Calculated properties

crystal; symmetry; case; functional; result; expt.
tetragonal Ag5Sb4; I4/mmm, no. 139; -; r2SCAN; "energy above hull 145 meV/atom; cohesive energy 2.58 eV/atom; states at Fermi level 0.29 per eV per atom; unenhanced Sommerfeld coefficient 6.21 mJ/(mol K²); density 8.63 g/cm³; formation energy with spin-orbit coupling 0.147 eV/atom"; -
hexagonal La3PdGa3Ge2; P-62m, no. 189; -; r2SCAN; "energy above hull 91 meV/atom; cohesive energy 4.39 eV/atom; states at Fermi level 0.40 per eV per atom; unenhanced Sommerfeld coefficient 8.46 mJ/(mol K²); density 7.11 g/cm³"; -
BaIr2B2; I4/mmm; -; r2SCAN; "isochoric heat capacity (50 K) 33.5 J/(mol K); isochoric heat capacity (100 K) 60.5 J/(mol K); isochoric heat capacity (200 K) 87.5 J/(mol K); isochoric heat capacity (298 K) 102.5 J/(mol K); isochoric heat capacity (600 K) 118.0 J/(mol K); isochoric heat capacity (1000 K) 122.0 J/(mol K)"; -
orthorhombic Er4Ni13C4; Cmmm, no. 65; -; r2SCAN; "energy above hull 0.0 meV/atom; states at Fermi level 0.47 per eV per atom; unenhanced Sommerfeld coefficient 23.3 mJ/(mol K²); density 9.40 g/cm³"; -
MgNi5; -; (010)-cut slab, thickness ~11 Å, Au replacing the outermost Ni atoms; PBEsol+DMFT; electronic heat capacity coefficient γ 38.760 mJ/(mol K²); -
rhombohedral ordered Rh2As0.5P0.5; R-3m, no. 166; -; r2SCAN; "energy above hull 7 meV/atom; cohesive energy 5.35 eV/atom; states at Fermi level 0.32 per eV per atom; unenhanced Sommerfeld coefficient 2.28 mJ/(mol K²); density 9.78 g/cm³"; -
trigonal SnV2S5Te; P3m1, no. 156; (0001) biaxial strain, ε = +1.5%; PBEsol+DMFT; electronic heat capacity coefficient γ 48.249 mJ/(mol K²); -
orthorhombic Y5Ga2Ge2; Cmce, no. 64; -; r2SCAN; "energy above hull 44 meV/atom; cohesive energy 4.61 eV/atom; states at Fermi level 0.63 per eV per atom; unenhanced Sommerfeld coefficient 13.41 mJ/(mol K²); density 5.44 g/cm³"; -
Y6SiTe5; C2/m; -; r2SCAN+rVV10; "energy above hull 0.0 meV/atom; cohesive energy 5.15 eV/atom; states at Fermi level 0.48 per eV per atom; unenhanced Sommerfeld coefficient 13.6 mJ/(mol K²); density 5.83 g/cm³; formation energy with spin-orbit coupling -1.531 eV/atom"; -
silver subfluoride (Ag2F); -; -; r2SCAN; "electron phonon coupling lambda 0.30; three lowest branches share of lambda 50 %; superconducting temperature 0.00 K; superconducting temperature anisotropic 0.00 K; Sommerfeld coefficient with phonon enhancement 1.0 mJ/(K² mol of formula units); states of both spins at Fermi level 0.11 per eV per atom"; superconducting temperature 0.066 K, Sommerfeld coefficient 0.621 mJ/(mol K²)
tetragonal Cu12Zn3Ge; P4/mmm, no. 123; -; r2SCAN; "energy above hull 8 meV/atom; cohesive energy 3.49 eV/atom; states at Fermi level 0.26 per eV per atom; unenhanced Sommerfeld coefficient 9.9 mJ/(mol K²); density 8.91 g/cm³"; -
CsLaCdS3; Cmcm; -; a learned potential, harmonic, at constant volume, on a structure that the potential relaxed and DFT didn't; harmonic heat capacity at 298 K by a learned potential 141.0 J/(mol K); -
rhombohedral LaMg2Au2Ge2; R-3m, no. 166; -; r2SCAN; "energy above hull 47 meV/atom; cohesive energy 3.77 eV/atom; states at Fermi level 0.22 per eV per atom; unenhanced Sommerfeld coefficient 3.64 mJ/(mol K²); density 8.50 g/cm³; formation energy with spin-orbit coupling -0.650 eV/atom"; -
triclinic CaNiMoO4(O2); P-1, no. 2; -; PET-OMat, harmonic, on a structure that the potential relaxed and DFT didn't; "ratio of the lowest phonon gap's upper edge to its lower (1 if there is no gap) by a learned potential 1.03; zero-point energy by a learned potential 66.1 meV per atom; vibrational entropy at 298 K by a learned potential 185.4 J/(mol K)"; -
RhPt3; Pmmm; -; PBEsol+DMFT; electronic heat capacity coefficient γ 21.648 mJ/(mol K²); -
tetragonal ZnNi2AuN; P4/mmm, no. 123; -; PBEsol+DMFT; electronic heat capacity coefficient γ 5.975 mJ/(mol K²); -